| Compound | Space group | System | Functional | Remark | Result | expt. |
|---|---|---|---|---|---|---|
| CaLa9Cr5Ti5O30 | P1 | - | r²SCAN+U | - | electron DOS mass m_de 6.7 mₑ; effective conduction band density of states (300 K) 4.3e+20 cm^-3; energy distance to the next-lowest conduction band with the same spin orientation 0.04 eV; exchange splitting between the conduction band minima of the two spin channels 0.03 eV; effective mass of holes 6.4 mₑ; density-of-states mass m_d* for holes 5.0 mₑ | - |
| NaAs | P2_1/c | - | r2SCAN meta-GGA | - | effective longitudinal optical phonon frequency 20 meV | - |
| ZrFe4Sb | F-43m | - | r2SCAN meta-GGA | - | ΔH_f -0.14 eV atom⁻¹ | - |
| ZnGa2GeN4 | I-42m | - | G0W0 with spin-orbit coupling | - | computed E_g 3.25 eV | ZnGa2GeN4 (alloy, P63mc): band gap = 3.02 eV |
| C9H5N | P-1 | +3% biaxial strain in the (010) plane | rVV10 | - | volume 11.3 Å³/atom | unstrained C9H5N (P-1): volume = 11.57 Å³/atom (173 K, diffraction) |
| K4AcNp3O12 | Im-3m | - | r²SCAN shifted to the HSE06 gap | - | photon energy at which the direct absorption coefficient reaches 10 μm⁻¹ 3.08 eV; α_dir(589 nm) 0.00 per μm; ideal solar cell efficiency for a 0.5 μm thick absorber with direct absorption only 4.7 % | - |
| Sc2SbSe | Pnma | (100) surface, ending in SbSe over Sc | r2SCAN meta-GGA | - | isotropic surface stress f (tensile positive) 0.7 N/m | - |
| Pd2In3 | P-3m1 | copper incorporated on the indium sublattice (CuIn) (11-fold site), 1 out of 18 | HISS | - | N(E) within ~0.4 eV of E_F 0.269 states/eV per atom | - |
| C2N2S2Se | Pnma | at 1 GPa | evGW0@PBEsol | - | computed direct band gap 4.336 eV | - |
| Ta4ReAs4 | I4/m | - | r2SCAN meta-GGA | - | volume 18.0 Å³/atom | - |
| LiInGa2F8 | P-3 | - | r2SCAN meta-GGA | - | ΔH_f -2.67 eV atom⁻¹ | - |
| SrZrO3 | R-3 | - | r2SCAN meta-GGA | - | principal EFG component V_zz at the Sr site 1.04 ×10²¹ V/m²; quadrupole asymmetry parameter for strontium 0.00; Sr quadrupolar coupling constant C_Q (absolute value) 7.64 MHz; frequency of the uppermost Sr NQR line 1.27 MHz; principal EFG component V_zz at the Zr site 2.11 ×10²¹ V/m²; quadrupole asymmetry parameter for zirconium 0.00 | SrZrO3 (Pnma): field gradient asymmetry = 0.62 (for Sr, by nuclear magnetic resonance), quadrupole coupling = 31.2 MHz (for Sr, for ⁸⁷Sr, by nuclear magnetic resonance) |
| Mg5InBi4 | C2/m | - | r²SCAN+rVV10 | - | real part of the relative permittivity at 633 nm 18; ε″(633 nm) 26 | - |
| Sr5Ga6O14 | P2_1/c | interstitial nickel atom (Ni_i) | the study of a defect (r²SCAN, against HSE06's band edges) | - | energy of formation of the defect with the Fermi energy at the gap centre, in the growth limit that favours it 1.76 eV; midgap interstitial formation energy E_form relative to the elemental phase 1.76 eV | - |
| YScIn2N4 | P4mm | - | PET-MAD-S 1.6+D3(BJ) (machine-learned potential) | - | volume 12.7 Å³/atom | - |
| cristobalite-like GeSe2(112) slab | I-42d | outermost layer 0.5 Se (out of 2 Se), subsurface Ge, from the bulk band edges | r²SCAN+rVV10 | - | surface ionization potential 5.73 eV | - |
| Co8Cu | I4/mmm | - | r2SCAN meta-GGA | - | real part of the relative permittivity at 633 nm -9.9; ε″(633 nm) 19 | - |
| YW4B | Cm | - | r2SCAN meta-GGA | - | density ρ 14.28 g/cc; signed distance to the hull of all other phases (positive above) 70 meV per atom; cohesive energy per atom 7.13 eV atom⁻¹; DOS(E_F) 0.44 per eV per atom | - |
| Mo5CoRh6 | Immm | - | r2SCAN meta-GGA | - | mean Bader basin volume V_Bader of Mo 13.3 Å^3; mean Bader basin volume V_Bader of Co 11.1 Å^3; mean Bader basin volume V_Bader of Rh 15.4 Å^3 | - |
| TiAl3-type NbGa3 | - | neutral gallium vacancy defect (VGa) | r²SCAN with the RPA's correction | - | vacancy formation energy for the most electronegative species with RPA correction 0.90 eV | - |
| YSc2Cu4Ge2Si2 | Immm | - | r2SCAN meta-GGA | metallic, and in good metals electrons carry most of the heat | B/G ratio 1.43; longitudinal sound velocity v_L 6.17 km s⁻¹; transverse wave speed c_T 3.71 km s⁻¹; average sound velocity 4.10 km s⁻¹; Debye temp. 486 K; minimum lattice thermal conductivity κ_min 1.2 W/m-K | - |
| Sr3AlAs3 | Cmce | As on Al's site | DD-RSH-CAM | - | (1-/2-) charge transition level above the VBM 1.46 eV; (1-/2-) charge transition level below the CBM 0.28 eV | - |
| Ba2CrMoO6 | I4/mmm | - | r²SCAN+U | - | electron effective mass in the ab plane 2.5 mₑ; electron effective mass m_e* along the c direction 6.8 mₑ | - |
| YAg2SbSe4 | P2/m | - | r2SCAN meta-GGA | - | conduction-band effective mass 0.23 mₑ | - |
| Rb4GaBr7 | C2 | - | r²SCAN+rVV10 shifted to the HSE06 gap | - | zero-frequency electronic refractive index 1.71; clamped-ion dielectric permittivity ε(∞) 2.91; refractive index at a wavelength of 589 nm 1.74; Δn (long-wavelength limit) 0.006; Δn at 589 nm 0.003; Abbe number 28 | - |
| IrO2 | P42/mnm | at 300 K | r2SCAN meta-GGA | - | median speed of the phonons responsible for heat conduction along the hardest heat-flow direction 2.6 km s⁻¹; median lifetime of heat-carrying phonons along the direction of lowest thermal conductivity 55 ps | - |
| corundum-type Mg4Ta2O9 | P-3c1 | oxygen vacancy defect (VO), 6f position, fractional coordinates 0.29, 0, 0.25 | r²SCAN with HSE06 band edges | further charges may be stable | emission FWHM at room temperature for hole capture in charge state +1 0.70 eV | - |
| Cs12HfSiTe2F16 | P-3m1 | - | HSE06 hybrid DFT | - | computed E_g 3.13 eV | - |
| Cs2SrZn2Se3S | Cm | - | DFT (PBEsol) | - | wavenumber of the lowest-lying optical phonon at the Brillouin zone centre (negative if imaginary) 43.26 1/cm | - |
| RbCuInF6 | P312 | - | r2SCAN meta-GGA | - | volume 17.6 Å³/atom | - |
| Mg5In2Ga | I4/mcm | - | r2SCAN meta-GGA | - | magnetization M 0.00 μB/atom | - |
| Na3Li(SO4)2·6H2O | R3c | - | PBE0 | - | volume 9.8 Å³/atom | - |